Simulation summary

Task: estimate the r2SCAN+U result for the (010) surface of CaNiSi2O6 [C2/c] (ending in half a plane of O over Ca).
Answer: outward shift δz of outer O atoms with respect to mid-slab -0.02 Å

Task: estimate the PBEsol result for the (110) surface of FePdNi4 [C2/m] (9.6 Å film).
Answer: mean NN distance 2.413 Å, geometric slab thickness excluding atomic radii 8.275 Å and minimum interatomic distance 2.365 Å

Task: estimate the r2SCAN result for AgNb3Se6 [P63/mcm].
Answer: net magnetization 0.00 Bohr magnetons per atom

Task: estimate the r2SCAN+rVV10 result for cubic AuSrBaAs [F-43m].
Answer: average atomic basin volume of barium from Bader analysis 25.9 Å3, average atomic basin volume of strontium from Bader analysis 19.9 Å3, average atomic basin volume of gold from Bader analysis 33.7 Å3 and average atomic basin volume of arsenic from Bader analysis 37.0 Å3

Q: What does r2SCAN+rVV10 give for C4H7N3O5S [Cc]?
A: The number of electrons in occupied 2p states per C atom is 2.4, the centre of gravity of the occupied C 2p states with respect to the top of the valence band is -5.63 eV, the number of electrons in occupied 1s states per H atom is 0.5, the centre of gravity of the occupied H 1s states with respect to the top of the valence band is -7.17 eV, the number of electrons in occupied 2p states per O atom is 4.8 and the centre of gravity of the occupied O 2p states with respect to the top of the valence band is -3.05 eV.

Task: estimate the r2SCAN result for rhombohedral Mo7W [R-3m].
Answer: a-axis length 8.919 Å and c-axis length 10.92 Å

Q: What does r2SCAN give for KAgHF6 [P1]?
A: The minimum H–F interatomic distance is 1.04 Å, the minimum Ag–F interatomic distance is 1.90 Å and the minimum K–F interatomic distance is 2.70 Å.

Task: estimate the r2SCAN with spin–orbit coupling result for trigonal BiCaRbCl6 [P-31c].
Answer: r²SCAN energy gap with spin-orbit interaction 3.47 eV

Task: estimate the PBE+U result for Ta2NiS5 [Cmcm].
Answer: a-axis length 3.444 Å, cell parameter along the b axis 13.947 Å and c-axis length 15.257 Å
Experimentally, it has a = 3.415, b = 12.146, c = 15.097 Å (orthorhombic, earlier experimental structure determination, on the paper's own axes).

Task: estimate the r2SCAN result for monoclinic Au6ZrY2 [C2/m].
Answer: density of states at the Fermi level with spin-orbit coupling 0.38 per eV per atom

Q: What does HSEsol give for orthorhombic Cu2BaO4 [Imma]?
A: The net magnetization is 0.00 Bohr magnetons per atom.

Q: What does r2SCAN give for hexagonal InSrAsO [P6_3mc] (at a temperature of 600 K)?
A: The lattice thermal conductivity κ_L is 2.4 W m-1 K-1, the lattice thermal conductivity without isotope scattering is 2.4 W m-1 K-1, the phonon thermal conductivity for a grain size of 100 nm is 1.8 W m-1 K-1, the lattice contribution to the thermal diffusivity is 1.4 mm²/s, the isochoric heat capacity per unit volume is 1.74 MJ/(m³ K) and the heat-capacity-weighted anharmonic phonon linewidth as a percentage of frequency is 3.8.

Q: What does OFR2 give for tetragonal Au8Nb23Ca [I-4m2]?
A: The density of states within about 0.4 eV of the Fermi energy is 1.091 states/eV per atom.

Task: estimate the r2SCAN result for Ba3Lu4O9 [R32].
Answer: energy above hull (E_hull) 8 meV atom⁻¹, E_coh 6.54 eV atom⁻¹ and mass density 8.06 g/cm³

Q: What does N12 give for Bi3As5Te6 [Pm] (+1% biaxial strain in the (001) plane)?
A: The mean atomic volume is 29.5 Å^3/atom.

Q: What does r2SCAN+rVV10 give for monoclinic NiSiSe3 [C2/m]?
A: The minimum Si–Se interatomic distance is 2.28 Å and the minimum Ni–Se interatomic distance is 2.32 Å.

Task: estimate the r2SCAN+rVV10 result for 1L ZrS3/NbSe2.
Answer: unrelaxed work of separation W_sep 0.282 J m⁻², interlayer distance 3.35 Å, WF of the contact 5.78 eV and ΔE_vac on adding the sheet -0.118 eV

Task: estimate the r2SCAN result for monoclinic CdMg2O3 [Cc] (at a temperature of 300 K).
Answer: lattice thermal conductivity κ_L 16 W m-1 K-1, lattice thermal conductivity without isotope scattering 17 W m-1 K-1, phonon thermal conductivity for a grain size of 100 nm 7.9 W m-1 K-1, lattice contribution to the thermal diffusivity 6.7 mm²/s, isochoric heat capacity per unit volume 2.42 MJ/(m³ K) and heat-capacity-weighted anharmonic phonon linewidth as a percentage of frequency 0.78

Task: estimate the r2SCAN result for orthorhombic Pd3S [Cmcm] (at a temperature of 300 K).
Answer: frequency below which phonons contribute 50% of κ_L 45 1/cm and frequency below which phonons contribute 90% of κ_L 119 1/cm

Task: estimate the r2SCAN+D3(BJ)-ATM result for trigonal RbGeSbBr6 [P312] (under uniaxial strain of +2% in the [0001] direction, other dimensions fixed).
Answer: orientationally averaged electronic relative permittivity ε_r,∞ 3.736 and directionally averaged long-wavelength refractive index 1.933

Task: estimate the r2SCAN result for tetragonal RuSc2Ge [P4/mmm].
Answer: formation energy per atom -0.69 eV atom⁻¹

Task: estimate the r2SCAN result for tetragonal InCo3Sc4 [P4/mmm].
Answer: Curie transition temperature 551 K, molecular-field ordering temperature 773 K and θ_CW 765 K

Task: estimate the r2SCAN result for orthorhombic AlIn2PdRh2Zr3 [Amm2].
Answer: absorption cross section per unit volume of a small sphere in water from 400 to 700 nm 13 μm²/μm³ and absorption cross section per unit volume of a small sphere in water from 700 to 1350 nm 4.0 μm²/μm³

Task: estimate the HSE06 result for rhombohedral NbInO3 [R-3].
Answer: calculated minimum direct band gap 2.05 eV and calculated E_g^SOC 1.53 eV

Q: What does HSE06 give for rhombohedral Mn3KCs2Cl9 [R3m]?
A: The largest absolute integrated magnetization in any Mn atomic sphere is 4.47 μ_B.

Task: estimate the r2SCAN+D3(BJ) result for wolframite-type ScTaO4 [P2/c] (+2% uniaxial strain along [100], other dimensions held).
Answer: static dielectric constant κ 23.1

Q: What does r2SCAN give for monoclinic CuBiSrOSe2 [P2_1/m]?
A: The V_zz at the Sr nucleus is 4.31 ×10²¹ V/m², the η_Q(Sr) is 0.94, the Sr NQCC (absolute value) is 31.8 MHz, the maximum strontium nuclear quadrupole resonance (NQR) frequency is 4.90 MHz, the V_zz at the Bi nucleus is -40.2 ×10²¹ V/m² and the η_Q(Bi) is 0.28.

Q: What does r2SCAN+rVV10 give for orthorhombic C2H6N4O4PRb [Fdd2]?
A: The mean on-site force constant Φ_ii of Rb is 37 N/m, the mean on-site force constant Φ_ii of C is 925 N/m, the mean on-site force constant Φ_ii of P is 991 N/m, the mean on-site force constant Φ_ii of O is 390 N/m, the mean on-site force constant Φ_ii of N is 789 N/m and the mean on-site force constant Φ_ii of H is 261 N/m.

Q: What does r2SCAN give for monoclinic LaHS2 [P2_1/m] (remark: without LO-TO splitting)?
A: The highest-frequency Γ mode without LO–TO splitting is 2676 1/cm.

Task: estimate the r2SCAN result for monoclinic V12AgTm5K12Rb6O48 [C2/m].
Answer: mean atomic volume 16.3 Å^3/atom

Q: What does r2SCAN give for orthorhombic Mn4Nb3B7 [Cmcm]?
A: The μ_0M_s is 0.59 T and the spin polarisation at the Fermi level is 12 %.

Task: estimate the vdW-DF3-opt1 result for tetragonal In2AuTi [P4/mmm].
Answer: mean atomic volume 18.9 Å^3/atom